{"formula": "trigonal Bi₄Mg₅Sr", "sg": "P-3m1, #164", "xc": "r2SCAN + SOC", "remark": "The undoped crystal's own electrons and holes change the coefficient by 10 μV/K or more up to 10¹⁹ per cm³ at 300 K, up to 10²⁰ at 600 K and up to 10²⁰ at 900 K, and the second set's often at heavier doping and lower temperature too. Those values, of which some even have their sign reversed, hang on the gap, and on giving electrons and holes the same relaxation time. r2SCAN usually makes a gap too narrow. HSE06 gives these bands no gap", "undoped Seebeck coefficient (300 K) [μV/K]": -71, "undoped Seebeck coefficient (600 K) [μV/K]": -88, "undoped Seebeck coefficient (900 K) [μV/K]": -82}
{"formula": "triclinic AgSb₂Br₁₂", "sg": "P-1, #2", "xc": "rVV10", "formation energy [eV per atom]": -0.6}
{"formula": "rhombohedral Fe₉V₂Hf", "sg": "R-3m, #166", "xc": "r2SCAN", "states at Fermi level with spin-orbit coupling [per eV per atom]": 0.49, "cohesive energy with spin-orbit coupling [eV/atom]": 4.75}
{"formula": "Ni₂Ge₀.₅Fe₀.₅O₄", "sg": "Fd-3m, #227", "case": "configurationally random alloy", "xc": "r2SCAN+U", "volume [Å³ per atom]": 10}
{"formula": "orthorhombic Pt₂IrV₃", "sg": "Imma, #74", "xc": "r2SCAN", "bulk modulus [GPa]": 237}
{"formula": "Sr2Zn3Ge", "sg": "R-3m", "xc": "SevenNet-l3i5 (machine-learned potential)", "remark": "doubtful: it relaxed to a cell whose proportions differ from the given one's by over 8%; without LO-TO splitting", "highest zone-center phonon [cm⁻¹]": 143}
{"formula": "monoclinic InCdAgSe₃", "sg": "Cm, #8", "xc": "HSE06", "theoretical least direct gap [eV]": 0.74, "theoretical band gap with spin-orbit coupling [eV]": 0.71, "theoretical least direct gap with spin-orbit coupling [eV]": 0.71}
{"formula": "B2 CoFe", "sg": "Pm-3m", "case": "+2.4% biaxial strain in the (110) plane, other dimensions held", "xc": "PBEsol+DMFT", "largest lasting moment of a d shell in the paramagnet [μB]": 2.495, "largest instantaneous moment of a d shell [μB]": 2.733}
{"formula": "triclinic RuCuF₆", "sg": "P-1, #2", "case": "at 300 K", "xc": "r2SCAN", "frequency below which heat is carried in 100 nm grains (50%) [cm-1]": 69, "frequency below which heat is carried in 100 nm grains (90%) [cm-1]": 214}
{"formula": "monoclinic V₃Ga₂MgO₈", "sg": "C2/m, #12", "case": "(100) slab, Ga termination above V₂O₄, from the bulk band edges", "xc": "r2SCAN", "surface ionization energy [eV]": 4.1}
{"formula": "orthorhombic TiNi (nickel titanium)", "sg": "Immm, #71", "experiment": "TiNi (P21/m): volume = 13.68 Å³/atom (diffraction)", "xc": "MACE-MPA-0 (machine-learned potential)", "volume [Å³ per atom]": 14}
{"formula": "triclinic PtSnS₂SeTe", "sg": "P1, #1", "xc": "r2SCAN+D3(BJ)", "density [g/cm³]": 6.767, "mean distance to the nearest neighbour [Å]": 2.509, "lattice constant a [Å]": 6.969, "lattice constant b [Å]": 7.014, "lattice constant c [Å]": 7.481, "mean distance from Pt to its 6 nearest neighbours [Å]": 2.517}
{"formula": "rhombohedral ordered Mg₀.₂₅Zn₀.₇₅Rh", "sg": "R-3m, #166", "xc": "r2SCAN", "electrons per atom (filled shells, Rh 4d)": 8.7, "band centre from the Fermi level (filled shells, Rh 4d) [eV]": -1.87, "electrons per atom (filled shells, Zn 3d)": 10, "band centre from the Fermi level (filled shells, Zn 3d) [eV]": -6.64}
{"formula": "KPbMnBr5", "sg": "C2/c", "xc": "HSE06", "sizes of the largest moments within atomic spheres (Mn) [μB]": 4.43}
{"formula": "tetragonal AlAgSiSe₄", "sg": "I-4, #82", "xc": "MS-B86bl", "formation energy [eV per atom]": -0.5}
{"formula": "P21/c Pt5Se4(001) on P31c Si3N4(10-10)", "xc": "r2SCAN+rVV10", "remark": "this method failed a lab check: work of separation", "work of separation [J/m²]": 1.28}
{"formula": "monoclinic AuLaSi₃", "sg": "P2/m, #10", "xc": "r2SCAN", "reflectance (450 nm) [%]": 53, "reflectance (550 nm) [%]": 53, "reflectance (633 nm) [%]": 52, "reflectance (650 nm) [%]": 53}
{"formula": "monoclinic TiAg₂BaF₈", "sg": "P2/m, #10", "case": "at 2 GPa", "xc": "r2SCAN", "static dielectric constant": 9}
{"formula": "rhombohedral Hf₇Ca₂O₁₆", "sg": "R-3, #148", "xc": "r2SCAN", "electron density of states mass [m_e]": 10, "effective density of conduction states at 300 K [per cm³]": 8.2e+20, "distance to the next conduction band [eV]": 0.14, "hole mass [m_e]": 4.2, "hole density of states mass [m_e]": 4.5, "effective density of valence states at 300 K [per cm³]": 2.4e+20}
{"formula": "tetragonal CuNd₂BaO₅", "sg": "P4/mbm, #127", "xc": "PBE+D3", "remark": "in its own antiferromagnetic order; 4f moments left out", "magnetic moment [μB per atom]": 0.0}
{"formula": "orthorhombic LiAsF₆·H₂O", "sg": "Imma, #74", "xc": "r2SCAN", "quadrupole coupling size (H) [MHz]": 0.276, "highest NQR line (H) [MHz]": 0.215, "field gradient Vzz (As) [×10²¹ V/m²]": -2.09, "field gradient's asymmetry (As)": 0.27, "quadrupole coupling size (As) [MHz]": 15.7, "highest NQR line (As) [MHz]": 7.95}
{"formula": "tetragonal Ga₅MnSc", "sg": "P4/mmm, #123", "xc": "r2SCAN + SOC", "orbital moments (spins along c, Sc) [μB]": -0.002, "orbital moments (spins along a, Sc) [μB]": -0.003}
{"formula": "Ca6Te5Se", "sg": "C2/m", "xc": "r2SCAN + SOC", "undoped Seebeck coefficient with scattering by density of states (900 K) [μV/K]": -65}
{"formula": "orthorhombic SnP (tin monophosphide)", "sg": "Pnnm, #58", "xc": "r2SCAN+rVV10", "volume [Å³ per atom]": 23}
{"formula": "hexagonal Hf₃Sc", "sg": "P6₃/mmc, #194", "xc": "r2SCAN", "formation energy [eV per atom]": 0.0}
{"formula": "α-strontium bromide", "experiment": "cohesive energy = 3.83 eV per atom (heats of formation), density = 4216 kg/m³ (297 K)", "xc": "r2SCAN+rVV10", "energy above hull [meV/atom]": 0.0, "cohesive energy [eV/atom]": 4.06, "density [g/cm³]": 4.33}
{"formula": "monoclinic BiSc₆P₂S₃", "sg": "C2/m, #12", "xc": "r2SCAN", "absorption of a small sphere in water (400 to 700 nm) [μm²/μm³]": 15, "absorption of a small sphere in water (700 to 1350 nm) [μm²/μm³]": 14}
{"formula": "monoclinic PuSr₂NaO₆", "sg": "P2₁/c, #14", "xc": "r2SCAN shifted to the HSE06 gap", "onset of direct absorption at 1 per μm [eV]": 3.62, "theoretical onset above band gap [eV]": 0.20, "onset of direct absorption at 10 per μm [eV]": 3.74, "direct absorption at 589 nm [per μm]": 0.00, "efficiency of an ideal solar cell 0.5 μm thick by direct absorption [%]": 0.8}
{"formula": "rhombohedral PuSr₃Ba₃O₈", "sg": "R-3m, #166", "xc": "r2SCAN shifted to the HSE06 gap", "refractive index at 589 nm (across c)": 1.84, "refractive index at 589 nm (along c)": 1.89}
{"formula": "silicon yttrium aluminum oxynitride glass (Y/(Si+Y+Al) = 0.34, Al/(Si+Y+Al) = 0.12, N/(N+O) = 0.27)", "xc": "r2SCAN", "remark": "a learned potential made the glass", "formation energy [eV/atom]": -2.702}
{"formula": "rhombohedral InAl₄CuO₈", "sg": "R3m, #160", "xc": "HSE06", "theoretical band gap [eV]": 2.1}
{"formula": "TlBa2TaO6", "sg": "I4/m", "xc": "r2SCAN", "energy above hull [meV/atom]": 0.0, "cohesive energy [eV/atom]": 5.79, "density [g/cm³]": 8.40, "formation energy with spin-orbit coupling [eV/atom]": -2.666}